Computed values

a learned potential gives amorphous Ga–Ge–Se (9 at.% Ga, 32 at.% Ge and 59 at.% Se) a mass density ρm of 4.511 g/cm³, a total atom concentration of 35.694 atoms/nm³ and an average number of nearest neighbors per atom of 2.907. DFT (r2SCAN) predicts that Ba3BO7P in P6_3mc, #186 has a Raman shift Δν̃ of the most intense peak of 944 cm-1, an area percentage of the strongest Raman peak of 28, a Raman efficiency dS/dΩ of the most intense line of 36 ×10⁻⁹ per cm per sr, a Raman scattering efficiency dS/dΩ summed over all modes of 130 ×10⁻⁹ per cm per sr and a directionally averaged high-frequency permittivity of 2.99. r2SCAN + spin-orbit coupling gives Sc2O2Te in I4/mmm, #139 (remark: The undoped crystal's own electrons and holes change the coefficient by 10 μV/K or more up to 10¹⁹ per cm³ at 600 K and up to 10²⁰ at 900 K, and the second set's often at heavier doping and lower temperature too. Those values hang on the gap, and on giving electrons and holes the same relaxation time. r2SCAN usually makes a gap too narrow. HSE06 gives these bands a gap of 0.55 eV) a 300 K thermoelectric power (TEP) without doping of 437 μV/K, a 600 K thermoelectric power (TEP) without doping of 267 μV/K and a 900 K thermoelectric power (TEP) without doping of 210 μV/K. hybrid DFT (HSE06) predicts that a luzonite-type In0.25Ga0.75As(110) slab (Ga2As2-terminated, with InGaAs2 beneath, from the bulk band edges) has a surface electron affinity (EA) of 4.32 eV. r2SCAN+D3(BJ) predicts that In3GaTeSeS2 in Pm has an orientationally averaged electronic relative permittivity εr,∞ of 9.586 and a static refractive index n(0) averaged over directions of 3.096. DFT (r2SCAN) predicts that ordered Cs3TeSe0.5S0.5 in P3, #143 (constrained to the Fr6Te2SeS lattice) has a lowest Γ-point phonon frequency excluding acoustic modes (imaginary reported as negative) of 36.86 cm-1. DFT (r2SCAN) gives Mg5Sc2Li in I4/mmm, #139 a DOS at the Fermi level of 0.68 per eV per atom. DFT (r2SCAN) predicts that Tl2SnP2O8 in P-3, #147 has a conduction-band density-of-states effective mass of 3.0 m₀, an effective DOS Nc (T = 300 K) of 1.3e+20 cm^-3, an energy separation to the next conduction band of 0.89 eV, a hole eff. mass of 4.0 m₀, a density-of-states mass md* for holes of 10 m₀ and an effective density of states in the valence band at room temperature of 8e+20 cm^-3. r2SCAN+rVV10 predicts that monolayer SnSe2 on Mo(110) (remark: the sheet didn't stay whole) has an ideal work of separation (unrelaxed) of 6.199 J/m², an interlayer distance of 1.948 Å, a work function Φ of the contact of 4.681 eV and a vacuum-level shift ΔE_vac upon sheet adsorption of 0.831 eV. r2SCAN+rVV10 gives C6H10CuLi2O11 in P-1, #2 a mean Bader charge on lithium atoms of 0.91 e, a mean Bader charge on copper atoms of 1.27 e, a mean Bader charge on hydrogen atoms of 0.42 e, a mean Bader charge on carbon atoms of 1.14 e and a mean Bader charge on oxygen atoms of -1.28 e. r2SCAN shifted to the HSE06 gap gives NaP4N7 in Pmn2_1, #31 a refractive index na at 589 nm of 1.98, a refractive index at 589 nm for light polarized along b of 1.94 and a nc(589 nm) of 1.95. DFT (r2SCAN) predicts that TaSr2NO3 in Cmcm, #63 (biaxially strained by -1.2% in the (010) plane) has a lowest Γ-point phonon frequency excluding acoustic modes (imaginary reported as negative) of -52.97 cm-1, an orientationally averaged electronic relative permittivity εr,∞ of 5.079 and a static refractive index n(0) averaged over directions of 2.254. DFT (r2SCAN) gives GaCr2C MAX phase (spin-paired calculation) a volume of 10.9 Å3/atom. hybrid DFT (HSE06) predicts that monoclinic Cu2SiS3 has an optical dielectric constant of 6.69, a refractive index n of 2.59, a birefringence magnitude of 0.042, a R (below Eg) of 0.196 and a high-frequency polarizability α∞ of 16.3 Å³ per formula unit. DFT (r2SCAN) gives NiNaH3 in Pm-3m, #221 a formation energy of -0.23 eV/atom. DFT (r2SCAN) predicts that Y5B in I4/m, #87 has a volume of 30.5 Å3/atom. r2SCAN+U shifted to the HSE06 gap predicts that brownmillerite FeMnCa2O5 has a long-wavelength refractive index of 2.03, an optical dielectric constant of 4.11, a refractive index n (λ = 589 nm) of 2.10, a double refraction at long wavelengths of 0.012, a Δn(589 nm) of 0.016 and a νd of 18. hybrid DFT (HSE06) gives C on O's site next to Hf on Si's site in α-quartz SiO2 in P3221 (remark: C_O–Hf_Si(-1) has rearranged away from the named sites) an acceptor ionization energy (0/-1) of 4.06 eV and a (0/-1) defect level below the bottom of the conduction band of 3.72 eV. r2SCAN+rVV10 gives Nb6ErCsBr18 in P-31c, #163 a first-neighbor distance r(Nb–Br) of 2.59 Å, a first-neighbor distance r(Er–Br) of 2.78 Å and a first-neighbor distance r(Cs–Br) of 3.93 Å. r2SCAN+rVV10 gives cubic ZnS(110) on tetragonal BaAu2O4(112) a minimum interfacial distance of 1.64 Å. rev-vdW-DF2 predicts that AlYI in P-3m1, #164 has a DOS near EF (about ±0.2 eV) of 0.362 states/eV per atom. r2SCAN+rVV10 predicts that C4H7N3O5S in Cc, #9 has a volume of 9.2 Å3/atom. When it is measured, the volume is 9.59 Å³/atom (120 K, diffraction). DFT (r2SCAN) gives YIrIn4 in Pmma a R(450 nm) of 58 %, a R(550 nm) of 62 %, a R(633 nm) of 62 % and a R(650 nm) of 62 %. TM predicts that RuLi2Br6 in R-3, #148 (remark: doubtful: it includes the strain energy of another functional's geometry) has a formation energy of -1.04 eV/atom. DFT-PBEsol gives Ti2BiScBa2O9 in Cmmm, #65 (remark: doubtful) a hole conductivity effective mass (directional harmonic mean) of 1.320 m₀. DFT (r2SCAN) gives a Ru4Ti3Si(211) slab in Im-3m, #229 a surface energy of 2.92 J/m². DFT (r2SCAN) gives the (001) surface of Rb3NpO4(OH)2·H2O in P21/c (ending in Rb over O) an occupied surface-state energy relative to the VBM of 0.31 eV and an isotropic part of the surface stress tensor (positive for tension) of 0.1 N/m. DFT (r2SCAN) predicts that PbZnFr2 in Cmcm, #63 has a convex hull distance ΔE_hull of 2 meV atom⁻¹, a D_calc of 6.30 g/cm³ and an E_form (SOC) of -0.196 eV/atom. DFT (r2SCAN) predicts that IrFe2Ti in P4/mmm, #123 has a CIELAB lightness of 83, a color coordinate a* of -3, a b* of 1 and a chroma (C*ab) of 3. PET-MAD-S 1.6 (machine-learned potential) predicts that LuFrO2 in P6_3/mmc, #194 has a Voigt–Reuss–Hill shear modulus of 44.86 GPa, an isotropic Young's modulus in the Voigt–Reuss–Hill (VRH) scheme of 117.2 GPa, a c11 of 194.7 GPa, a c12 of 67.25 GPa, a c13 of 40.05 GPa and a c33 of 225.1 GPa. hybrid DFT (HSE06) gives Ni2PdPt in R3m, #160 a calculated energy gap of 0.00 eV. r2SCAN+rVV10 gives Ge2O3 in R-3, #148 an E_exf of 16.6 meV/Å², an E_exf per atom of 34 meV atom⁻¹, an ionisation energy of the monolayer of 6.29 eV and an electron affinity EEA of the free-standing monolayer of 1.88 eV.